First-principles data

formula & space group & case & theory & remark & result & experimental value \\
\hline
Co1 Fe3 O24 P6 V2 & P1, No. 1 & - & r²SCAN+U & - & energy above hull 69 meV/atom; density 3.51 g/cm³ & - \\
monoclinic B4C(010) covered by hexagonal V2AlC(0001) & - & - & r²SCAN+rVV10 with HSE06 band edges & this method failed a lab check: a barrier's change between two metals on one substrate & electron barrier 2.28 eV; hole barrier 1.50 eV & - \\
Sr2Ge & Fm-3m & -1% uniaxial strain along [111] & SevenNet-0 (machine-learned potential) & - & volume 37.4 Å³ per atom & unstrained Sr2Ge (Pnma): volume 33.67 Å³/atom (diffraction) \\
ordered Zr3.5Ti0.5CN & Imm2, No. 44 & - & OFR2 & - & density of states within about 0.4 eV of the Fermi level 0.609 states/eV per atom; energy of mixing from Zr4CN and Ti4CN in the Cmmm structure 26.16 meV/atom & - \\
Ga1 Zn2 Zr3 & Cmmm, No. 65 & - & DFT-r2SCAN & - & electrons per atom (filled shells, Zr 4d) 3.4; band centre from the Fermi level (filled shells, Zr 4d) -1.75 eV; electrons per atom (filled shells, Zn 3d) 9.9; band centre from the Fermi level (filled shells, Zn 3d) -7.30 eV; electrons per atom (filled shells, Ga 4s) 1.2; band centre from the Fermi level (filled shells, Ga 4s) -6.78 eV & - \\
Pd1 Pt9 Y2 & P4/mmm, No. 123 & - & DFT-r2SCAN & - & wavelength (dip in reflectance) 620 nm; reflectance (dip in reflectance) 54 % & - \\
NiAs-type palladium monotelluride & - & - & DFT (LDA) & - & density 9.46 g/cm³; energy above competing phases 4 meV/atom; states at Fermi level 0.51 per eV per atom & density 9.18 g/cm³ (kotulskite, nickeline type) \\
BOF (boron oxyfluoride) & Cm, No. 8 & - & r²SCAN+rVV10 & - & field gradient Vzz (B) 2.63 ×10²¹ V/m²; field gradient's asymmetry (B) 0.39; quadrupole coupling size (B) 2.58 MHz; highest NQR line (B) 1.32 MHz; field gradient Vzz (O) 9.21 ×10²¹ V/m²; field gradient's asymmetry (O) 0.51 & - \\
Ca3Al2Ge3 & Cmcm & - & DFT-r2SCAN & - & interband ε2 (3 eV) 21; interband ε2 (5 eV) 6.9 & - \\
AuI (gold(I) iodide) & Cmme, No. 67 & - & r²SCAN+rVV10 & - & energy above hull 6 meV/atom; cohesive energy 2.66 eV/atom; density 8.36 g/cm³; formation energy with spin-orbit coupling 0.006 eV/atom & AuI (P42/ncm): cohesive energy 117.4 kcal/mol (298 K), formation enthalpy 0.8 kJ/mol (298 K); AuI (tetragonal, P42/ncm): density 8.25 g/cm³ \\
MgV4O10 & P-1 & - & DFT-HSE06 & - & calculated band gap 2.61 eV & - \\
ilmenite-type magnesium metastannate & - & - & DFT-r2SCAN & - & mean on site force constant (Mg) 151 N/m; mean on site force constant (Sn) 446 N/m; mean on site force constant (O) 220 N/m & - \\
Bi2 O8 Pb1 Ru1 & P2/m, No. 10 & - & DFT-r2SCAN & - & volume 14.4 Å³ per atom & - \\
C1 Fe2 Ge1 Si1 Zr2 & Cm, No. 8 & - & DFT-r2SCAN & - & elastic constant (C11) 307 GPa; elastic constant (C12) 117 GPa; elastic constant (C13) 68.9 GPa; elastic constant (C22) 260 GPa; elastic constant (C23) 137 GPa; elastic constant (C33) 248 GPa & - \\
Cd3 Fe1 Hg8 Te12 & P1, No. 1 & - & r²SCAN+rVV10 & - & formation energy -0.22 eV per atom & - \\
K3 O1 Rb3 Se2 & Fmm2, No. 42 & - & r²SCAN+D3(BJ)-ATM & - & mean electronic relative permittivity 3.716; long-wavelength refractive index (mean over directions) 1.928 & - \\
Pd2 Rh1 Sc8 (0 0 1) surface & C2/m, No. 12 & outermost layer Sc, subsurface ScPd & DFT-r2SCAN & - & tensile surface stress averaged over directions 1.0 N/m & - \\
Cu7ZnAl4 & P-1 & - & DFT-r2SCAN & - & elastic constant (C45) 32.2 GPa; elastic constant (C46) 0.7 GPa; elastic constant (C56) -4.2 GPa & - \\
ZnCrPuO6 & P-31c & - & r²SCAN+U & - & magnetisation 0.45 T & - \\
Ge8Se7S & P-1 & Co on Ge's site, site 2i at 0.33 0.73 0.63 & r²SCAN+rVV10 with HSE06 band edges & - & zero phonon line (electron capture at charge 0) 0.74 eV; relaxation energy (electron capture at charge 0) 0.25 eV; mean phonon energy (electron capture at charge 0) 14 meV; lower bound on the Huang Rhys factor (electron capture at charge 0) 18.1; classical barrier to nonradiative capture (electron capture at charge 0) 0.25 eV; emission peak if radiative (electron capture at charge 0) 0.50 eV & - \\
Ag1 P1 S1 & Pnma, No. 62 & - & DD-RSH-CAM with spin-orbit coupling & - & calculated excess of the least direct gap over the band gap by DD-RSH-CAM 0.15 eV & - \\
Cr1 Mo2 W1 & P4mm, No. 99 & - & DFT-r2SCAN & - & sizes of spin moments (with spin-orbit coupling, Mo) 0.14 μB; sizes of spin moments (with spin-orbit coupling, Cr) 0.41 μB; net spin moment (with spin-orbit coupling) 0.17 μB per formula unit & - \\
hexagonal WS2(0001) covered by hexagonal Ta4AlC3(0001) & - & - & r²SCAN+rVV10 with HSE06 band edges & this method failed a lab check: a barrier's change between two metals on one substrate & electron barrier 0.531 eV; hole barrier 0.973 eV & - \\
AgS2O7 & P-1 & at 300 K & DFT-r2SCAN & - & median speed (heat carriers along the worst direction) 1.2 km/s & - \\